Simulation summary

Na2MgZnBi2 (Ibam) was studied in r2SCAN+rVV10, where its electron DOS mass m_de equals 0.36 m_0, its CB effective density of states at room temperature equals 5.5e+18 per cm³, its gap to the next-higher conduction band equals 0.25 eV, its m_h* equals 0.30 m_0, its hole density-of-states effective mass equals 1.3 m_0 and its N_V (300 K) equals 3.7e+19 per cm³. Ga3Sn(BO3)4 (R32) was studied in r2SCAN meta-GGA, where its electron DOS mass m_de equals 6.1 m_0, its CB effective density of states at room temperature equals 3.8e+20 per cm³, its energy difference from the first conduction band to the next with the same spin equals 3.93 eV, its m_h* equals 1.9 m_0, its hole density-of-states effective mass equals 2.4 m_0 and its N_V (300 K) equals 9.3e+19 per cm³. Cs4Pm3TbSe8 (R-3m) was studied in r2SCAN+rVV10, where its electron DOS mass m_de equals 1.0 m_0, its CB effective density of states at room temperature equals 2.7e+19 per cm³, its gap to the next-higher conduction band equals 0.00 eV, its m_h* equals 0.75 m_0, its hole density-of-states effective mass equals 1.5 m_0 and its N_V (300 K) equals 4.7e+19 per cm³. Within r2SCAN+rVV10, thallium gallium telluride (I4/mcm) is found to have an electron DOS mass m_de of 0.46 m_0, a CB effective density of states at room temperature of 7.9e+18 per cm³, a gap to the next-higher conduction band of 0.91 eV, a m_h* of 0.47 m_0, a hole density-of-states effective mass of 0.78 m_0 and a N_V (300 K) of 1.7e+19 per cm³. In experiments on it, the hole mass is 0.73 m_e (Hall effect analysis).